Compound	Space group	System	experiment	Method	Result
AgCa4O5	C2/m	-	-	harmonic phonons (r2SCAN, with PBEsol+U's Born charges)	ratio of upper to lower edge energy of the lowest-energy phonon gap with the r2SCAN meta-GGA (taken as 1 if gapless) 1; r2SCAN ZPE 52.7 meV per atom; r²SCAN-calculated S_vib at 298 K 215 J/(mol K); harmonic heat capacity CV at 298 K (r2SCAN) 211 J/(mol K)
BaO5PdTb2	Pnma	element: Ba	-	r2SCAN, harmonic	ratio of upper to lower edge energy of the lowest-energy phonon gap with the r2SCAN meta-GGA (taken as 1 if gapless) 1; r2SCAN ZPE 51.7 meV per atom; r²SCAN-calculated S_vib at 298 K 232.2 J/(mol K); barium phonon band centre ωav (r2SCAN) 85 cm-1; barium mean force constant ⟨F⟩ calculated with r2SCAN 75 N/m; one-dimensional root-mean-square displacement of barium at 0 K from r2SCAN 0.0418 Å
RbSc3Hf2N6	P-3m1	element: Rb	-	r2SCAN, harmonic	ratio of upper to lower edge energy of the lowest-energy phonon gap with the r2SCAN meta-GGA (taken as 1 if gapless) 1; r2SCAN ZPE 64.7 meV per atom; r²SCAN-calculated S_vib at 298 K 232 J/(mol K); rubidium phonon band centre ωav (r2SCAN) 115 cm-1; rubidium mean force constant ⟨F⟩ calculated with r2SCAN 72 N/m; one-dimensional root-mean-square displacement of rubidium at 0 K from r2SCAN 0.0431 Å
MgSe4Zn3	I-42m	element: Mg	-	r2SCAN+rVV10, harmonic	ratio of upper to lower edge energy of the lowest-energy phonon gap with the r2SCAN meta-GGA (taken as 1 if gapless) 1.21; r2SCAN ZPE 30.7 meV per atom; r²SCAN-calculated S_vib at 298 K 280.0 J/(mol K); magnesium phonon band centre ωav (r2SCAN) 260 cm-1; average Mg force constant (r2SCAN+vdW) 107 N/m; one-dimensional root-mean-square displacement of magnesium at 0 K from r2SCAN 0.0593 Å
AuSY2	Cmcm	-	-	r2SCAN, harmonic	ratio of upper to lower edge energy of the lowest-energy phonon gap with the r2SCAN meta-GGA (taken as 1 if gapless) 1.3; r2SCAN ZPE 27.5 meV per atom; r²SCAN-calculated S_vib at 298 K 148.8 J/(mol K)
NiO4S	Cmcm	-	standard entropy = 92 J/(mol K) (298.15 K), heat capacity = 97.68 J/(mol K) (298.15 K, evaluated compilation)	harmonic phonons (r2SCAN, with PBEsol+U's Born charges)	ratio of upper to lower edge energy of the lowest-energy phonon gap with the r2SCAN meta-GGA (taken as 1 if gapless) 1.16; r2SCAN ZPE 94.4 meV per atom; r²SCAN-calculated S_vib at 298 K 91.2 J/(mol K); harmonic heat capacity CV at 298 K (r2SCAN) 96.0 J/(mol K)
Ag3Se4V	P-43m	element: Ag	-	r2SCAN+rVV10, harmonic	ratio of upper to lower edge energy of the lowest-energy phonon gap with the r2SCAN meta-GGA (taken as 1 if gapless) 1.16; r2SCAN ZPE 27.1 meV per atom; r²SCAN-calculated S_vib at 298 K 328.8 J/(mol K); silver phonon band centre ωav (r2SCAN) 93 cm-1; average Ag force constant (r2SCAN+vdW) 78 N/m; one-dimensional root-mean-square displacement of silver at 0 K from r2SCAN 0.0543 Å
Al2O5Si	Imm2	-	Al2O5Si (sillimanite): standard entropy = 95.4 J/(mol K) (single crystal, 298.15 K, natural Sri Lanka crystal, 0.26 wt% Fe2O3, adiabatic calorimetry)	r2SCAN, harmonic	ratio of upper to lower edge energy of the lowest-energy phonon gap with the r2SCAN meta-GGA (taken as 1 if gapless) 1.02; r2SCAN ZPE 98.1 meV per atom; r²SCAN-calculated S_vib at 298 K 95.2 J/(mol K)
O7Si2Ti2	C2/m	-	-	harmonic phonons (r2SCAN, with PBEsol+U's Born charges)	ratio of upper to lower edge energy of the lowest-energy phonon gap with the r2SCAN meta-GGA (taken as 1 if gapless) 1.17; r2SCAN ZPE 88.8 meV per atom; r²SCAN-calculated S_vib at 298 K 162 J/(mol K); harmonic heat capacity CV at 298 K (r2SCAN) 182 J/(mol K)
NSc2Zn	Cmcm	element: Zn	-	r2SCAN, harmonic	ratio of upper to lower edge energy of the lowest-energy phonon gap with the r2SCAN meta-GGA (taken as 1 if gapless) 1.16; r2SCAN ZPE 49.7 meV per atom; r²SCAN-calculated S_vib at 298 K 96.4 J/(mol K); zinc phonon band centre ωav (r2SCAN) 134 cm-1; zinc mean force constant ⟨F⟩ calculated with r2SCAN 78 N/m; one-dimensional root-mean-square displacement of zinc at 0 K from r2SCAN 0.0473 Å
SiTe2	P21/c	-	-	r2SCAN, harmonic	ratio of upper to lower edge energy of the lowest-energy phonon gap with the r2SCAN meta-GGA (taken as 1 if gapless) 1.16; r2SCAN ZPE 31.5 meV per atom; r²SCAN-calculated S_vib at 298 K 119.7 J/(mol K)
CuPdTe2	P-3m1	-	-	r2SCAN, harmonic	ratio of upper to lower edge energy of the lowest-energy phonon gap with the r2SCAN meta-GGA (taken as 1 if gapless) 1; r2SCAN ZPE 18.4 meV per atom; r²SCAN-calculated S_vib at 298 K 182.4 J/(mol K)
AsB3Se2	R3m	-	-	r2SCAN+rVV10, harmonic	ratio of upper to lower edge energy of the lowest-energy phonon gap with the r2SCAN meta-GGA (taken as 1 if gapless) 1.62; r2SCAN ZPE 77.3 meV per atom; r²SCAN-calculated S_vib at 298 K 108.0 J/(mol K)
B4Y	P4/mbm	-	-	r2SCAN, harmonic	ratio of upper to lower edge energy of the lowest-energy phonon gap with the r2SCAN meta-GGA (taken as 1 if gapless) 1.31; r2SCAN ZPE 105.4 meV per atom; r²SCAN-calculated S_vib at 298 K 58.5 J/(mol K)
BaB2S4	Cc	-	-	r2SCAN+rVV10, harmonic	ratio of upper to lower edge energy of the lowest-energy phonon gap with the r2SCAN meta-GGA (taken as 1 if gapless) 1.07; r2SCAN ZPE 64.6 meV per atom; r²SCAN-calculated S_vib at 298 K 170.1 J/(mol K)
O4SnV	Cmmm	element: V	-	harmonic phonons (r2SCAN, with PBEsol+U's Born charges)	ratio of upper to lower edge energy of the lowest-energy phonon gap with the r2SCAN meta-GGA (taken as 1 if gapless) 1; r2SCAN ZPE 72.6 meV per atom; r²SCAN-calculated S_vib at 298 K 99.6 J/(mol K); harmonic heat capacity CV at 298 K (r2SCAN) 109.8 J/(mol K); vanadium phonon band centre ωav (r2SCAN) 291 cm-1; vanadium mean force constant ⟨F⟩ calculated with r2SCAN 309 N/m
B14Li2Sr	P4/mbm	-	-	r2SCAN, harmonic	ratio of upper to lower edge energy of the lowest-energy phonon gap with the r2SCAN meta-GGA (taken as 1 if gapless) 1.07; r2SCAN ZPE 111.5 meV per atom; r²SCAN-calculated S_vib at 298 K 182 J/(mol K)
K2Mg3S4	P2/c	-	-	r2SCAN, harmonic	ratio of upper to lower edge energy of the lowest-energy phonon gap with the r2SCAN meta-GGA (taken as 1 if gapless) 1; r2SCAN ZPE 38.1 meV per atom; r²SCAN-calculated S_vib at 298 K 283.5 J/(mol K)
Ag2ZrTeO6	R-3	element: Zr	-	r2SCAN, harmonic	ratio of upper to lower edge energy of the lowest-energy phonon gap with the r2SCAN meta-GGA (taken as 1 if gapless) 1.05; r2SCAN ZPE 58.2 meV per atom; r²SCAN-calculated S_vib at 298 K 240 J/(mol K); zirconium phonon band centre ωav (r2SCAN) 209 cm-1; zirconium mean force constant ⟨F⟩ calculated with r2SCAN 283 N/m; one-dimensional root-mean-square displacement of zirconium at 0 K from r2SCAN 0.0326 Å
PtSiSn	R-3m	-	-	r2SCAN+rVV10, harmonic	ratio of upper to lower edge energy of the lowest-energy phonon gap with the r2SCAN meta-GGA (taken as 1 if gapless) 1.81; r2SCAN ZPE 31.9 meV per atom; r²SCAN-calculated S_vib at 298 K 107.1 J/(mol K)
B3InO6	C2	-	-	r2SCAN, harmonic	ratio of upper to lower edge energy of the lowest-energy phonon gap with the r2SCAN meta-GGA (taken as 1 if gapless) 1.07; r2SCAN ZPE 115.8 meV per atom; r²SCAN-calculated S_vib at 298 K 138 J/(mol K)
IrLaO3	Pnma	-	-	r2SCAN, harmonic	ratio of upper to lower edge energy of the lowest-energy phonon gap with the r2SCAN meta-GGA (taken as 1 if gapless) 1.07; r2SCAN ZPE 57.5 meV per atom; r²SCAN-calculated S_vib at 298 K 114.5 J/(mol K)
Al2Cu15La2	R-3m	-	-	r2SCAN, harmonic	ratio of upper to lower edge energy of the lowest-energy phonon gap with the r2SCAN meta-GGA (taken as 1 if gapless) 1.28; r2SCAN ZPE 28.8 meV per atom; r²SCAN-calculated S_vib at 298 K 667 J/(mol K)
half-Heusler NiSnTh	-	element: Ni	-	r2SCAN, harmonic	ratio of upper to lower edge energy of the lowest-energy phonon gap with the r2SCAN meta-GGA (taken as 1 if gapless) 1; r2SCAN ZPE 22.6 meV per atom; r²SCAN-calculated S_vib at 298 K 119.7 J/(mol K); nickel phonon band centre ωav (r2SCAN) 133 cm-1; nickel mean force constant ⟨F⟩ calculated with r2SCAN 63 N/m; one-dimensional root-mean-square displacement of nickel at 0 K from r2SCAN 0.0478 Å